compound & symmetry & case & expt. & functional & remark & result \\
\hline
B20 CoSi & - & ε_[111] = +1.5%, uniaxial & - & MACE-MPA-0 (machine-learned potential) & - & lowest optical phonon at the zone centre (negative if imaginary) 170.1 cm⁻¹ \\
TiLiK2As2 & #72 & - & - & r2SCAN+rVV10 & without LO-TO splitting & highest zone-center phonon frequency 346 cm-1 \\
Sr2GaGeSe5 & Cmc21 & - & - & r2SCAN+rVV10 & - & magnetisation 0.014 T; spin polarisation at Fermi level -8 % \\
DyTbCs2S4 & #164 & - & - & r2SCAN+rVV10 & 4f levels left out & calculated least direct gap 3.07 eV \\
C20H40N4P2 & #2 & - & - & r2SCAN+rVV10 & - & energy above hull 126 meV/atom; cohesive energy 4.27 eV/atom; density 1.20 g/cm³ \\
C16H15NO3S & P-1 & - & - & r2SCAN+rVV10 & - & quadrupole coupling size (S) 10.2 MHz; highest NQR line (S) 5.16 MHz \\
Ag5ScCa4 & #123 & - & - & r²SCAN & - & mean Bader charge (Ca) 1.33 e; mean Bader charge (Sc) 1.53 e; mean Bader charge (Ag) -1.37 e \\
AlIn5NP5 & #8 & - & - & GGA-PBEsol & - & calculated band gap 0.0 eV \\
tetragonal LuVO4 (100)/cubic GeTe (111) heterojunction & - & - & - & r2SCAN+rVV10 with HSE06 band edges & - & valence offset (film less substrate) -4.27 eV; conduction offset (film less substrate) -0.13 eV \\
Pd2AcBaP2 & #164 & - & - & r²SCAN & - & states at Fermi level with spin-orbit coupling 0.24 per eV per atom \\
PtMn3Ti4 & #47 & - & - & r²SCAN & - & plasma frequency 3.89 eV; rms Fermi velocity 4.25 ×10⁵ m/s; resistivity times mean free path 15.3 ×10⁻¹⁶ Ω m²; lowest plasma frequency 3.35 eV; highest plasma frequency 4.51 eV; resistivity times mean free path along best axis 11.1 ×10⁻¹⁶ Ω m² \\
sapphire (Al2O3) & - & Cl-O pair (Cl_O–O_i) & - & HSE & - & metastable transition level above valence band (+4/+3) 0.03 eV; metastable transition level below conduction band (+4/+3) 8.08 eV; metastable transition level above valence band (+1/0) 4.23 eV; metastable transition level below conduction band (+1/0) 3.88 eV; metastable transition level above valence band (0/-1) 3.44 eV; metastable transition level below conduction band (0/-1) 4.66 eV \\
Rh2Sn/AlGaAs2 (001) Schottky contact & - & - & - & r2SCAN with HSE06 band edges & this method failed its lab check & electron barrier 1.03 eV; hole barrier 0.71 eV \\
ordered In0.75Al0.25Sb0.25P0.5As0.25 & #46 & biaxially strained by -1% in the (001) plane & - & GGA-PBEsol & - & energy relative to the unstrained cell 1.399 meV/atom; mean in-plane stress, positive in tension -0.829 GPa \\
Zn2MgO3 & #119 & biaxially strained by -1% in the (001) plane & Zn2MgO3 (alloy, P63mc): band gap = 3.99 eV (film, optical transmission) & HSE & - & calculated band gap 3.2 eV \\
CrSbO4 & #65 & evaluated at temperature T = 300 K & - & r2SCAN+U & - & lattice thermal conductivity 52 W/(m K); isotopically pure lattice thermal conductivity 53 W/(m K); lattice thermal conductivity in 100 nm grains 25 W/(m K); lattice thermal diffusivity 19 mm²/s; isochoric heat capacity 2.71 MJ/(m³ K); heat capacity weighted anharmonic linewidth percent of frequency 0.59 \\
PtSe2 & #166 & - & - & HSE06 with spin–orbit coupling & - & undoped Seebeck coefficient with scattering by density of states (300 K) -175 μV/K; undoped Seebeck coefficient with scattering by density of states (600 K) 27 μV/K; undoped Seebeck coefficient with scattering by density of states (900 K) 53 μV/K \\
monoclinic BaBiO3 & C2/m & - & bulk modulus = 157 GPa (high-pressure X-ray diffraction) & r²SCAN & - & gap slope with pressure 1.9 meV/GPa; calculated gap slope with log volume -0.22 eV; calculated least direct gap slope with log volume -1.30 eV; hydrostatic bulk modulus 118 GPa \\
FeLiCsCl4 & #2 & - & - & r2SCAN+U+rVV10 & - & volume 25 Å³/atom \\
In2Tl4Se5 (20-21) & #157 & - & - & r2SCAN+rVV10 & - & surface energy 0.4 J/m2 \\
Al8CoSc2 (001) & #123 & top layer 2 Al, then ScAl, 2 Al and Co & - & r²SCAN & - & work function 4.6 eV \\
tetragonal KN3 & - & - & - & r²SCAN & - & calculated band gap 4.7 eV \\
Cd2TeSO8 & P-4m2 & on the lattice of Mg2TeSO8 & - & HSE & - & calculated smallest direct gap 5.269 eV \\
ZnCuRu2Sc4 & #166 & - & - & r²SCAN & - & quadrupole coupling size (Cu) 0.598 MHz; highest NQR line (Cu) 0.299 MHz; field gradient Vzz (Zn) -0.17 ×10²¹ V/m²; field gradient's asymmetry (Zn) 0.00; quadrupole coupling size (Zn) 0.495 MHz; highest NQR line (Zn) 0.148 MHz \\
DyAgSe2 & I41md & - & - & HSE & - & mean mass of the heavier carrier in HSE06 0.41 mₑ; contrast between the electrons' and the holes' directions in HSE06 18.3 \\
C18H10Cl8CuF4N2S2 (10-1) & #2 & top layer H, then Cl, from the bulk band edges & - & r2SCAN+rVV10 & - & surface ionization energy 5.6 eV \\
SnNi6Sc12 & #204 & - & - & r²SCAN & - & volume 19 Å³/atom \\
Y2Ni3RhSi4 & P-4m2 & - & - & r²SCAN & - & states at the Fermi level 0.45 per eV per atom \\
Nb2TiK3O9 & #164 & neutral O self-interstitial (O_i), 30 atoms per supercell & - & GGA-PBEsol & - & density of states within about 0.4 eV of the Fermi level 0.003 states/eV per atom \\
Cu2CrTe4 & P-42m & - & - & r2SCAN+rVV10 & - & states at Fermi level with spin-orbit coupling 0.44 per eV per atom \\
Pt5Rh5W2 & #12 & - & - & r²SCAN & - & states at the Fermi level per eV per atom of its element (W 5d) 0.49; states at the Fermi level per eV per atom of its element (Rh 4d) 0.98; states at the Fermi level per eV per atom of its element (Pt 5d) 0.57 \\
BiAlPd2Zr2 & #122 & - & - & r²SCAN & - & calculated band gap 0.6 eV \\